Crystal  Symmetry  experiment  Method  Remark  Result
BaPtS6  P-1  -  r²SCAN+rVV10  -  slope of Eg versus pressure -23.9 meV/GPa; theoretical ∂Eg/∂(ln V) 0.50 eV; theoretical direct band gap deformation potential ∂Eg,dir/∂ln V -0.49 eV; bulk modulus (K) 21.1 GPa
half-Heusler AsHfRh  -  -  r2SCAN  -  slope of Eg versus pressure 47.9 meV/GPa; theoretical ∂Eg/∂(ln V) -7.93 eV; theoretical direct band gap deformation potential ∂Eg,dir/∂ln V -7.93 eV; bulk modulus (K) 165 GPa
GeKTe3  P-1  -  r²SCAN+rVV10  -  slope of Eg versus pressure -85.5 meV/GPa; theoretical ∂Eg/∂(ln V) 1.45 eV; theoretical direct band gap deformation potential ∂Eg,dir/∂ln V 0.36 eV; bulk modulus (K) 17.0 GPa
H2I2O3Pb3  C2/m  -  r2SCAN  -  slope of Eg versus pressure -165 meV/GPa; theoretical ∂Eg/∂(ln V) 2.25 eV; theoretical direct band gap deformation potential ∂Eg,dir/∂ln V 1.64 eV; bulk modulus (K) 13.6 GPa
Ba2O5Sc2  P4/mmm  -  r2SCAN  -  slope of Eg versus pressure 9.5 meV/GPa; theoretical ∂Eg/∂(ln V) -1.09 eV; theoretical direct band gap deformation potential ∂Eg,dir/∂ln V -1.09 eV; bulk modulus (K) 115 GPa
AgBiO6Y2  R3  -  r2SCAN  -  slope of Eg versus pressure -22.0 meV/GPa; theoretical ∂Eg/∂(ln V) 2.06 eV; theoretical direct band gap deformation potential ∂Eg,dir/∂ln V 2.92 eV; bulk modulus (K) 93.7 GPa
C14H12F2MnO6  P21/c  -  r²SCAN+rVV10  -  slope of Eg versus pressure -100 meV/GPa; theoretical ∂Eg/∂(ln V) 1.82 eV; volume scaling exponent of the magnetic moment 0.00; bulk modulus (K) 18.1 GPa
palladium(IV) oxide  Pnnm  -  r2SCAN  -  slope of Eg versus pressure 11.5 meV/GPa; theoretical ∂Eg/∂(ln V) -2.38 eV; theoretical direct band gap deformation potential ∂Eg,dir/∂ln V -3.37 eV; bulk modulus (K) 207 GPa
CCaO5Te  Pbca  -  r2SCAN  -  slope of Eg versus pressure 26.4 meV/GPa; theoretical ∂Eg/∂(ln V) -1.53 eV; theoretical direct band gap deformation potential ∂Eg,dir/∂ln V -1.66 eV; bulk modulus (K) 57.9 GPa
HoNaSe2  R-3m  -  r²SCAN+rVV10  4f levels left out  slope of Eg versus pressure -53.8 meV/GPa; theoretical ∂Eg/∂(ln V) 2.39 eV; theoretical direct band gap deformation potential ∂Eg,dir/∂ln V 1.39 eV; bulk modulus (K) 44.4 GPa
FeN2Sr2  P-1  -  r2SCAN  -  slope of Eg versus pressure -8.9 meV/GPa; theoretical ∂Eg/∂(ln V) 0.65 eV; theoretical direct band gap deformation potential ∂Eg,dir/∂ln V 1.17 eV; volume scaling exponent of the magnetic moment 0.39; bulk modulus (K) 73.0 GPa
Bi2FeO6Zn  R3  -  r²SCAN+U  -  slope of Eg versus pressure -8.0 meV/GPa; theoretical ∂Eg/∂(ln V) 0.89 eV; theoretical direct band gap deformation potential ∂Eg,dir/∂ln V 1.10 eV; volume scaling exponent of the magnetic moment 0.10; bulk modulus (K) 112 GPa
Mo2Se4Te2W  P3m1  -  r²SCAN+rVV10  -  slope of Eg versus pressure 20.8 meV/GPa; theoretical ∂Eg/∂(ln V) -0.70 eV; theoretical direct band gap deformation potential ∂Eg,dir/∂ln V -1.93 eV; bulk modulus (K) 33.5 GPa
C10H21Br2N3  P21  -  r²SCAN+rVV10  -  slope of Eg versus pressure 72.3 meV/GPa; theoretical ∂Eg/∂(ln V) -0.79 eV; theoretical direct band gap deformation potential ∂Eg,dir/∂ln V -0.86 eV; bulk modulus (K) 11.0 GPa
Cs2ThI5Cl  I4mm  -  r²SCAN+rVV10  -  slope of Eg versus pressure -203 meV/GPa; theoretical ∂Eg/∂(ln V) 2.47 eV; theoretical direct band gap deformation potential ∂Eg,dir/∂ln V 2.47 eV; bulk modulus (K) 12.1 GPa
AuLaSn  F-43m  -  r2SCAN  -  slope of Eg versus pressure 12.9 meV/GPa; theoretical ∂Eg/∂(ln V) -0.97 eV; theoretical direct band gap deformation potential ∂Eg,dir/∂ln V -5.49 eV; bulk modulus (K) 75.1 GPa
K4In2Si8O21  P21/c  -  r2SCAN  -  slope of Eg versus pressure 52.7 meV/GPa; theoretical ∂Eg/∂(ln V) -2.56 eV; theoretical direct band gap deformation potential ∂Eg,dir/∂ln V -3.57 eV; bulk modulus (K) 48.7 GPa
CsGeS4Sm  P212121  -  r²SCAN+rVV10  4f levels left out  slope of Eg versus pressure -60.6 meV/GPa; theoretical ∂Eg/∂(ln V) 1.56 eV; bulk modulus (K) 25.7 GPa
C6H16N2O7P2Zn  P-1  -  r²SCAN+rVV10  -  slope of Eg versus pressure 71.2 meV/GPa; theoretical ∂Eg/∂(ln V) -1.82 eV; theoretical direct band gap deformation potential ∂Eg,dir/∂ln V -2.52 eV; bulk modulus (K) 25.5 GPa
Sn2O3  R-3  -  r²SCAN+rVV10  -  slope of Eg versus pressure -196 meV/GPa; theoretical ∂Eg/∂(ln V) 4.65 eV; theoretical direct band gap deformation potential ∂Eg,dir/∂ln V -1.47 eV; bulk modulus (K) 23.7 GPa
cation-ordered rock-salt trilithium niobate  -  -  r2SCAN  -  slope of Eg versus pressure -6.0 meV/GPa; theoretical ∂Eg/∂(ln V) 0.63 eV; theoretical direct band gap deformation potential ∂Eg,dir/∂ln V 0.73 eV; bulk modulus (K) 104 GPa
C20H24CuN2O4  P-1  -  r²SCAN+rVV10  -  slope of Eg versus pressure 1.3 meV/GPa; theoretical ∂Eg/∂(ln V) -0.02 eV; theoretical direct band gap deformation potential ∂Eg,dir/∂ln V -0.03 eV; bulk modulus (K) 15.6 GPa
C2CaNiO6  R-3  -  r²SCAN+U  -  slope of Eg versus pressure 19.4 meV/GPa; theoretical ∂Eg/∂(ln V) -2.02 eV; volume scaling exponent of the magnetic moment -0.02; bulk modulus (K) 104 GPa
Cr2RuSe4  P-1  -  r2SCAN  -  slope of Eg versus pressure 13.2 meV/GPa; theoretical ∂Eg/∂(ln V) -0.50 eV; theoretical direct band gap deformation potential ∂Eg,dir/∂ln V 0.48 eV; volume scaling exponent of the magnetic moment 0.86; bulk modulus (K) 37.6 GPa
dicalcium stannate  Cmce  Ca2SnO4 (orthorhombic Pb2PtO4-type, Pbam): bulk modulus = 125 GPa (300 K, high-pressure synchrotron powder XRD)  r2SCAN  -  slope of Eg versus pressure 62.6 meV/GPa; theoretical ∂Eg/∂(ln V) -8.27 eV; theoretical direct band gap deformation potential ∂Eg,dir/∂ln V -8.18 eV; bulk modulus (K) 132 GPa
RbEr2Cu3S5  Cmcm  -  r2SCAN  4f levels left out  slope of Eg versus pressure -32.8 meV/GPa; theoretical ∂Eg/∂(ln V) 2.02 eV; theoretical direct band gap deformation potential ∂Eg,dir/∂ln V -0.02 eV; bulk modulus (K) 61.7 GPa
tritantalum pentanitride  Cmcm  -  r2SCAN  -  slope of Eg versus pressure -0.3 meV/GPa; theoretical ∂Eg/∂(ln V) 0.07 eV; theoretical direct band gap deformation potential ∂Eg,dir/∂ln V -0.63 eV; bulk modulus (K) 259 GPa
zinc monosulfide  P3m1  ZnS (phase not stated): pressure slope of the gap = 67 meV/GPa, bulk modulus = 76.3 GPa  r2SCAN  -  slope of Eg versus pressure 58.9 meV/GPa; theoretical ∂Eg/∂(ln V) -4.63 eV; theoretical direct band gap deformation potential ∂Eg,dir/∂ln V -4.63 eV; bulk modulus (K) 78.5 GPa
FS2ScSr  P4/mmm  -  r2SCAN  -  slope of Eg versus pressure -13.7 meV/GPa; theoretical ∂Eg/∂(ln V) 1.07 eV; theoretical direct band gap deformation potential ∂Eg,dir/∂ln V 0.04 eV; bulk modulus (K) 78.3 GPa
C5H7N3O2  P-1  -  r²SCAN+rVV10  -  slope of Eg versus pressure -136 meV/GPa; theoretical ∂Eg/∂(ln V) 2.08 eV; theoretical direct band gap deformation potential ∂Eg,dir/∂ln V 1.69 eV; bulk modulus (K) 15.3 GPa
Ca3CoO6Rh  C2/c  -  r²SCAN+U  -  slope of Eg versus pressure -3.8 meV/GPa; theoretical ∂Eg/∂(ln V) 0.47 eV; theoretical direct band gap deformation potential ∂Eg,dir/∂ln V 0.13 eV; volume scaling exponent of the magnetic moment 0.04; bulk modulus (K) 126 GPa
Na2NiO10Si4  P-1  -  r²SCAN+U  -  slope of Eg versus pressure -35.1 meV/GPa; theoretical ∂Eg/∂(ln V) 1.75 eV; theoretical direct band gap deformation potential ∂Eg,dir/∂ln V 0.14 eV; volume scaling exponent of the magnetic moment -0.02; bulk modulus (K) 49.7 GPa